We ran r²SCAN+U on Li5MoBr8 (Cmmm) and found that its volume per atom is 23.7 Å³ per atom.
We ran r²SCAN+U on SrPrCoO4 (I4mm) and found that its volume per atom is 12.5 Å³ per atom.
When Ti2Sb (P63/mmc) is calculated with MACE-MPA-0 (machine-learned potential), the volume per atom is 18.0 Å³ per atom.
We ran PET-OMAD-S (machine-learned potential) on ordered PbSe0.5Te0.5 (R3m) and found that its volume per atom is 31.4 Å³ per atom.
We ran r²SCAN-L on TiNiCu (I4mm) and found that its volume per atom is 12.8 Å³ per atom.
When ordered Ba0.5Sr0.5H2 (P4/mmm) is calculated with r²SCAN, the volume per atom is 18.9 Å³ per atom.
We ran r²SCAN on KRaBiTeO6 (P4/nmm) and found that its volume per atom is 15.5 Å³ per atom.
We ran r²SCAN on Sr2OTe (P4/nmm) and found that its volume per atom is 27.2 Å³ per atom.
We ran PBEsol on RhPt5 (P4/mmm) and found that its volume per atom is 14.8 Å³ per atom.
We ran PBEsol on SrScS2 (R-3m) and found that its volume per atom is 21.0 Å³ per atom.
When La2YPt2AgIn3 (Amm2) is calculated with r²SCAN, the volume per atom is 23.8 Å³ per atom.
We ran PBEsol on diyttrium tritelluride (R-3c) and found that its volume per atom is 34.4 Å³ per atom.
We ran r²SCAN+rVV10 on C8H10I2 (C2/c) and found that its volume per atom is 12.2 Å³ per atom. Experiment gives it a volume of 13.17 Å³/atom (293 K, diffraction).
When Li4CeO4 (Cmcm) is calculated with r²SCAN, the volume per atom is 10.7 Å³ per atom.
We ran r²SCAN on Mg5IrAu (P4/mmm) and found that its volume per atom is 19.1 Å³ per atom.
We ran OFR2 on ordered Al0.5In0.5NbO4 (P2) and found that its volume per atom is 11.0 Å³ per atom.
We ran vdW-DF-cx on trititanium tetranitride (R-3m) and found that its volume per atom is 9.9 Å³ per atom.
When Na6CdGe2 (C2/m) is calculated with r²SCAN, the volume per atom is 26.1 Å³ per atom.
We ran r²SCAN on PrCo9Si4 (I4/mcm) and found that its volume per atom is 12.3 Å³ per atom.
We ran r²SCAN on CaIrInSn (Cmc2_1) (at p = 2 GPa) and found that its volume per atom is 21.8 Å³ per atom.
When Nd2Al3Ge4 (Cmce) is calculated with r²SCAN, the volume per atom is 20.1 Å³ per atom.
We ran r²SCAN on Rb2K2V2O7 (C2/m) and found that its volume per atom is 18.6 Å³ per atom.
When trifluorosulfonium tetrafluoroborate (I-42m) is calculated with HSE06+D3, the volume per atom is 21.1 Å³ per atom. Experiment gives (SF3)(BF4) (Pnma) a volume of 13.77 Å³/atom (diffraction).
We ran PBEsol on Gd3RbNa2S6 (C2/m) and found that its volume per atom is 24.5 Å³ per atom.
When Ba3ZrTi2O9 (Cmmm) (at 6 GPa) is calculated with LAK, the volume per atom is 13.4 Å³ per atom.
We ran r²SCAN on V5Mo4Fe (P4/mmm) and found that its volume per atom is 14.0 Å³ per atom.
We ran r²SCAN+rVV10 on LuZn4 (I4/mmm) and found that its volume per atom is 16.3 Å³ per atom.
When KBaFeWO5F (Imm2) is calculated with r²SCAN+U, the volume per atom is 13.5 Å³ per atom.
When CoNiInSb (Pmn2_1) is calculated with r²SCAN, the volume per atom is 16.9 Å³ per atom.
When MgMn4S4Te (I-4m2) is calculated with PBEsol, the volume per atom is 22.7 Å³ per atom.
We ran r²SCAN on ordered Ti2Ga2.5Al0.5 (P4/m) and found that its volume per atom is 15.4 Å³ per atom.
We ran r²SCAN on Zr2AgZn2 (P4/mbm) and found that its volume per atom is 18.3 Å³ per atom.